{"compound": "Si7Sn5", "space_group": "Pmm2, No. 25", "system": "v_Si^× (site 5 of 7), 24-atom supercell", "method": "LDA", "calculated gap between filled and empty levels [eV]": 0.000}
{"compound": "InLaO3 (0001) surface", "space_group": "R-3, No. 148", "method": "r²SCAN", "surface energy [J/m²]": 1.02}
{"compound": "BaBr6PuRb", "space_group": "P-31c, No. 163", "method": "r2SCAN+U", "other spins edge below the valence band top [eV]": 1.13, "other spins edge above the conduction band bottom [eV]": 1.70}
{"compound": "C12H26S2", "space_group": "P-1", "method": "r2SCAN+rVV10", "electrons per atom (filled shells, C 2p)": 3.2, "electrons per atom (filled shells, H 1s)": 0.7, "band centre from the valence band top (filled shells, H 1s) [eV]": -5.05, "electrons per atom (filled shells, S 3p)": 4.4, "band centre from the valence band top (filled shells, S 3p) [eV]": -2.49}
{"compound": "Tl2UO2Cl4", "space_group": "C2/m", "method": "r2SCAN+rVV10", "mean Bader basin volume (Tl) [Å³]": 29.7, "mean Bader basin volume (U) [Å³]": 16.0, "mean Bader basin volume (O) [Å³]": 16.7, "mean Bader basin volume (Cl) [Å³]": 28.3}
{"compound": "MoO12W3", "space_group": "Pm, No. 6", "system": "(001) plane strained biaxially by +1.6%", "method": "optB86b-vdW", "volume [Å³ per atom]": 14.4}
{"compound": "Ni3PdPt12", "space_group": "P4/mmm", "method": "r²SCAN", "states at the Fermi level [per eV per atom]": 1.29}
{"compound": "Al5Cd", "space_group": "P-1, No. 2", "method": "MACE-MPA-0 (machine-learned potential)", "remark": "doubtful; without LO-TO splitting", "top optical phonon [cm⁻¹]": 243}
{"compound": "CuPd4O5", "space_group": "C2/c", "system": "temperature: 300", "method": "r2SCAN+U", "share of the heat-carrying phonons' scattering that is by four-phonon collisions at 300 K by the Boltzmann equation in r2SCAN+U [%]": 8.1, "free path beyond which half of the heat is carried at 300 K by the Boltzmann equation in r2SCAN+U [nm]": 158.3, "rise in the lattice thermal conductivity in r2SCAN+U at 300 K with one isotope of each element [%]": 8.4}
{"compound": "Ba3CaTc2O9", "space_group": "P-3m1", "method": "r²SCAN", "quadrupole coupling size (Tc) [MHz]": 14.1, "highest NQR line (Tc) [MHz]": 2.35}
{"compound": "Ag4BiP10", "space_group": "R3m, No. 160", "method": "r²SCAN", "energy of formation [eV per atom]": -0.02}
{"compound": "NbCo10B3", "space_group": "Fm-3m", "method": "r²SCAN", "states at the Fermi level [per eV per atom]": 0.36}
{"compound": "HfS2SnTe2", "space_group": "P3m1, No. 156", "method": "r2SCAN+rVV10", "lowest optical phonon at the zone centre (negative if imaginary) [cm⁻¹]": 10.12}
{"compound": "CMoSi2VY2", "space_group": "Cm, No. 8", "method": "r²SCAN", "bulk modulus [GPa]": 139}
{"compound": "tetragonal NbRu(111)/tetragonal ZrH2(101)", "method": "r2SCAN+rVV10", "work of separation [J/m²]": 3.35, "shortest distance across [Å]": 1.82, "contact potential [eV]": 0.59}
{"compound": "orthorhombic Br3CsPb (001) surface", "system": "top layer 2 Br, then Br, from the bulk band edges", "method": "r2SCAN+rVV10", "surface electron affinity [eV]": 3.29}
{"compound": "FeSi-type AlPt", "system": "(111) plane strained biaxially by -1.6%", "method": "EAM (force field)", "lowest optical phonon at the zone centre (negative if imaginary) [cm⁻¹]": 46.01}
{"compound": "As4BrKO6", "space_group": "P6/mmm, No. 191", "system": "at a temperature of 300 K", "method": "r2SCAN+rVV10", "frequency below which heat is carried (50%) [cm-1]": 94, "frequency below which heat is carried (90%) [cm-1]": 232}
{"compound": "BiPd12Sc3", "space_group": "P4/mmm, No. 123", "method": "r²SCAN", "states at the Fermi level [per eV per atom]": 0.38}
{"compound": "tetragonal Zr5Te4(110)/cubic AlAs(110)", "method": "r2SCAN+rVV10", "shortest distance across [Å]": 2.75, "interface dipole [eV]": -0.97}
{"compound": "C4H6CdClN2O4P", "space_group": "P-1, No. 2", "measured": "volume = 11.24 Å³/atom (293 K, diffraction)", "method": "r2SCAN+rVV10", "volume [Å³ per atom]": 10.7}
{"compound": "IrKP", "space_group": "P4/nmm, No. 129", "method": "r2SCAN+rVV10", "wavelength (dip in reflectance) [nm]": 620, "reflectance (dip in reflectance) [%]": 21}
{"compound": "Cs2F5Ga", "space_group": "P4/mmm, No. 123", "method": "r²SCAN", "volume [Å³ per atom]": 21.6}
{"compound": "cubic LaTiO3", "space_group": "Pm-3m", "method": "r²SCAN", "nearest neighbours (Ti–O) [Å]": 1.97, "nearest neighbours (La–O) [Å]": 2.78}